Computed values

Q: What does MACE-MPA-0 (machine-learned potential) give for TaSc3O [Pm-3m]?
A: The lowest zone-centre optic mode frequency (negative when imaginary) is 88.02 cm^-1.

Q: What does r²SCAN give for ordered PdIn0.75Al0.25 [P4/mmm]?
A: The electron occupation of the 3p subshell per aluminum atom is 2.1 and the band center ε_3p − EF of occupied Al states is -4.11 eV.

Task: estimate the r²SCAN result for HfAs2O7 (hafnium pyroarsenate) [C2/c].
Answer: convex hull distance ΔE_hull 5 meV per atom, atomisation energy per atom 5.27 eV/atom, volumetric mass density 5.21 g/cm^3 and ΔEf with SOC -2.069 eV/atom

Q: What does r²SCAN give for Bi3Rh4Sr2Sb [P-4m2]?
A: The volume per atom is 23.6 Å³/atom.

Task: estimate the PET-OMAD-S (machine-learned potential) result for BiCa4S2Cl [I4/mmm].
Answer: elastic constant C44 20.81 GPa, polycrystalline Poisson's ratio ν (Hill average) 0.250, longitudinal sound velocity vl (polycrystalline) 4.723 km/s, S-wave velocity of the polycrystalline material 2.727 km/s and θD from elastic constants 305.6 K

Q: What does r²SCAN+SOC give for Au4Hf [I4/m] (remark: doubtful: it includes the strain energy of another functional's geometry)?
A: The ΔHf is -0.44 eV/atom.

Task: estimate the r²SCAN result for Mg4In3 [Immm].
Answer: D(EF) 0.37 per eV per atom

Q: What does GGA-PBEsol give for SnZrBa2N4 [I-4]?
A: The ΔHf is -0.82 eV/atom.

Task: estimate the HSE06+D3 result for SbICl6 [P-421m].
Answer: volume per atom 34.7 Å³/atom

Task: estimate the r²SCAN+rVV10 with HSE06 band edges result for O vacancy in ilmenite-type TiSnO3 [R-3] (remark: further charges may be stable).
Answer: (+1/+2) defect level above the top of the valence band 0.54 eV, (+1/+2) defect level below the bottom of the conduction band 1.35 eV, (0/+1) defect level above the top of the valence band 0.95 eV and (0/+1) defect level below the bottom of the conduction band 0.94 eV

Task: estimate the r²SCAN result for CuPd2Ti3 [Cmmm].
Answer: G 55.7 GPa, Young's modulus of elasticity 149 GPa, ν 0.34, volumetric mass density 7.75 g/cm^3, bulk modulus B 151 GPa and elastic anisotropy index Aᵁ 1.3

Q: What does r²SCAN give for MnMo6V5 [Immm]?
A: The site-projected magnetic moment of Mn is 1.10 μ_B.

Task: estimate the r²SCAN result for Al2PtIrNi2Zr2 [P-4m2].
Answer: shortest Ir–Al bond length 2.70 Å, shortest Ni–Al bond length 2.70 Å, shortest Zr–Ni bond length 2.71 Å and shortest Zr–Pt bond length 2.72 Å

Q: What does r²SCAN+rVV10 give for CdCl6 [P-1]?
A: The convex hull distance ΔE_hull is 54 meV per atom, the atomisation energy per atom is 1.99 eV/atom and the volumetric mass density is 2.98 g/cm^3.

Task: estimate the r²SCAN result for Rh2NiAl [P4/mmm].
Answer: D(EF) 0.88 per eV per atom

Q: What does HSE06 give for Al vacancy in AgZn2AlSe4 [I-42m] (remark: further charges may be stable)?
A: The (0/+1) defect level above the top of the valence band is 0.84 eV, the (0/+1) defect level below the bottom of the conduction band is 1.37 eV, the (-1/0) defect level above the top of the valence band is 1.09 eV, the (-1/0) defect level below the bottom of the conduction band is 1.12 eV and the (-2/-1) defect level above the top of the valence band is 1.30 eV.

Task: estimate the r²SCAN+rVV10 with HSE06 band edges result for Fd-3m Si(110) on P-421m BaSe3(100), fit 4.
Answer: barrier height for holes going from Si to BaSe3 0.893 eV and barrier height for electrons going from BaSe3 to Si 0.152 eV

Q: What does r²SCAN give for a (112) slab of FeCu3S4 [I-42m] (terminated by Cu3Fe over 4 S)?
A: The work function Φ is 5.44 eV.

Q: What does HSE06 give for the Vac_O defect in AlInO3 [P6_3/mmc] (site 4f at 1/3 2/3 0.09) (remark: further charges may be stable)?
A: The (+1/+2) defect level above the top of the valence band is 2.47 eV, the (+1/+2) defect level below the bottom of the conduction band is 1.58 eV, the (0/+1) defect level above the top of the valence band is 2.72 eV and the (0/+1) defect level below the bottom of the conduction band is 1.34 eV.

Task: estimate the a learned potential, harmonic, on a structure that the potential relaxed and DFT didn't result for InBaO [Pbcm].
Answer: MLIP-predicted lowest ω_opt(Γ) (< 0 if imaginary) 16 cm^-1, ML-potential frequency of the top Gamma-point phonon excluding the LO shift 378 cm^-1, MLIP-predicted frequency of the softest cell-doubling mode (negative for an unstable mode) 12 cm^-1, MLIP minimum phonon frequency ω_min (negative if imaginary, otherwise 0) 0 cm^-1, phonon ω_max (MLIP) 405 cm^-1 and MLIP-predicted mean phonon wavenumber 134 cm^-1

Q: What does an estimate of Ce³⁺'s light (PBEsol ΔSCF and a learned potential's force constants, scaled to measurement) give for SrAl12O19 (strontium dodecaaluminate) [P6_3/mmc]?
A: The estimated photon energy of 5d → 4f emission from trivalent cerium is 4.45 eV.

Q: What does r²SCAN give for ordered Hf0.5Ti1.5CSb [P3m1]?
A: The band center ε_5s − EF of occupied Sb states is -10.07 eV, the electron occupation of the 5p subshell per antimony atom is 3.5 and the band center ε_5p − EF of occupied Sb states is -3.79 eV.

Task: estimate the r²SCAN result for V2GeN [R-3m].
Answer: average spin moment ms per V site including the moments it induces 1.51 μ_B

Task: estimate the r²SCAN result for Ba3Al2N4 [Pnna] (at 300 K).
Answer: median vg (heat carriers, lowest-κ direction) 1.6 km/s and median τph (heat carriers, lowest-κ direction) 8.5 ps

Task: estimate the r²SCAN+rVV10, Reuss's bound, as under hydrostatic pressure result for NbSe3 (niobium triselenide) [P2_1/m].
Answer: K0 41 GPa

Task: estimate the r²SCAN result for ZrGe2O6 [C2/c].
Answer: convex hull distance ΔE_hull 69 meV per atom, atomisation energy per atom 5.79 eV/atom and volumetric mass density 4.32 g/cm^3

Q: What does r²SCAN give for Pt3Pd9Sr [C2/m]?
A: The average Bader volume of Sr is 17.0 Å^3, the average Bader volume of Pd is 16.5 Å^3 and the average Bader volume of Pt is 17.5 Å^3.

Task: estimate the r²SCAN+rVV10 result for amorphous Si0.64Ge0.31P0.05O2.025 (remark: a learned potential made the glass; the cells have voids).
Answer: k_min(300 K) in the Cahill-Pohl model 0.91 W/mK, high-temperature limit of the Cahill-Pohl minimum thermal conductivity 1.0 W/mK, longitudinal speed of sound 5.01 km/s and transverse sound speed cT 3.03 km/s

Q: What does HSE06 give for Sn2AuAg [P4/mmm]?
A: The lowest zone-centre optic mode frequency (negative when imaginary) is 24.47 cm^-1.

Q: What does r²SCAN give for Al2PtV [P4/mmm] (remark: metallic, and in good metals electrons carry most of the heat)?
A: The electronic part of the thermal conductivity at 300 K derived from the electrical resistivity via the W–F law is 50 W/mK, the K/G is 2.00, the longitudinal wave speed cL is 5.57 km/s, the S-wave velocity VS is 3.05 km/s, the average sound speed v_avg is 3.40 km/s, the characteristic Debye temperature Θ is 415 K and the theoretical minimum κL is 1.1 W/mK.

Task: estimate the r²SCAN+U result for FeGdCsO3 [P2_1/m].
Answer: principal EFG component Vzz at the Cs site 7.18 ×10²¹ V/m², asymmetry parameter of the electric field gradient at Cs 0.53, abs(CQ) for Cs 0.596 MHz, position of the highest-frequency peak in the cesium NQR spectrum 0.124 MHz, principal EFG component Vzz at the Gd site -19.0 ×10²¹ V/m² and asymmetry parameter of the electric field gradient at Gd 0.99

Task: estimate the HSE06 result for AuRb2Cl [Cmcm] (+1.2% uniaxial strain along [010]).
Answer: calculated Eg (direct) 0.736 eV, strain energy per atom 0.347 meV per atom and axial stress under uniaxial loading (tensile positive) 0.236 GPa